First-principles data

Calculations on Sn<sub>3</sub>Zr<sub>5</sub>Si (P6<sub>3</sub>/mcm, no. 193) with DFT (r2SCAN) (remark: metallic, and in good metals electrons carry most of the heat) yield a bulk over shear modulus of 1.48, a longitudinal sound speed of 5.53 km/s, a transverse sound speed of 3.30 km/s, a mean sound speed of 3.65 km/s, a Debye temperature of 392 K and a minimum lattice thermal conductivity of 0.88 W/(m K). Calculations on CaBa<sub>3</sub>Te<sub>4</sub> (P2/c, no. 13) with r2SCAN+rVV10 yield a shear modulus of 19.8 GPa, a Young's modulus of 49.7 GPa, a Poisson ratio of 0.26, a density of 4.95 g/cm³, a hydrostatic bulk modulus of 34.2 GPa and a universal anisotropy index of 1.3. Calculations on Cu<sub>6</sub>Pd<sub>2</sub>Ge (C2/m, no. 12) with DFT (r2SCAN) yield an interband ε2 (0.5 eV) of 83, an interband ε2 (0.75 eV) of 52, an interband ε2 (1 eV) of 37, an interband ε2 (1.25 eV) of 26, an interband ε2 (1.5 eV) of 22 and an interband ε2 (2 eV) of 16. Calculations on W<sub>3</sub>ZrHf<sub>2</sub>N<sub>6</sub> (P3, no. 143) with HSE03 yield a calculated band gap of 0.00 eV. With MS-PBEl, we obtain for titanium monoboride (TiB) (P2<sub>1</sub>/m, no. 11) a volume of 10.7 Å³ per atom. When TiB (Pnma) is measured, the volume is 10.67 Å³/atom (diffraction). Calculations on Ga<sub>2</sub>SiS (I-42d, no. 122) (-1% [100] uniaxial strain) with DFT (PBEsol) yield a lowest optical phonon at the zone centre (negative if imaginary) of 78.00 cm⁻¹, a mean electronic relative permittivity of 12.06 and a long-wavelength refractive index (mean over directions) of 3.472. Calculations on PdAu2F6 (P-1) with HSE06 + spin-orbit coupling yield a undoped Seebeck coefficient (best conducting, 900 K) of -1040 μV/K, a undoped Seebeck coefficient (second, 900 K) of -594 μV/K and a undoped Seebeck coefficient (third, 900 K) of -89 μV/K. Calculations on a neutral Sb vacancy in Sr2LaSbO6 (P21/c) (40-atom cell) with hybrid DFT (HSE06) yield a calculated widest gap near the Fermi level of 2.593 eV, a calculated gap between filled and empty levels of 0.061 eV, a net spin moment of the cell of 5 μB and a largest spin moment on one atom of 0.840 μB. With PET-OMat-S+D3(BJ) (machine-learned potential), we obtain for HgK<sub>2</sub>Cl<sub>4</sub> (C2/m, no. 12) a shear modulus (Hill average) of 7.47 GPa, a Young's modulus (Hill average) of 19.51 GPa, a Poisson's ratio (Hill average) of 0.306, a longitudinal speed of sound in a polycrystal of 2.772 km/s, a transverse speed of sound in a polycrystal of 1.465 km/s and an elastic Debye temperature of 159.3 K. Calculations on Cr<sub>2</sub>WSi<sub>6</sub> (C222, no. 21) with r2SCAN shifted to the HSE06 gap yield a calculated onset above band gap of 0.42 eV, an onset of direct absorption at 10 per μm of 1.75 eV, a direct absorption at 589 nm of 21 per μm and an efficiency of an ideal solar cell 0.5 μm thick by direct absorption of 22.1 %. With DFT (LDA), we obtain for BiSbSe<sub>3</sub> (C2/m, no. 12) a lowest optical phonon at the zone centre (negative if imaginary) of -49.59 cm⁻¹. With DFT (r2SCAN), we obtain for pyrite-type silicon diphosphide (1 0 0) (Pa-3, no. 205) (P termination above Si) a work function of 5.07 eV.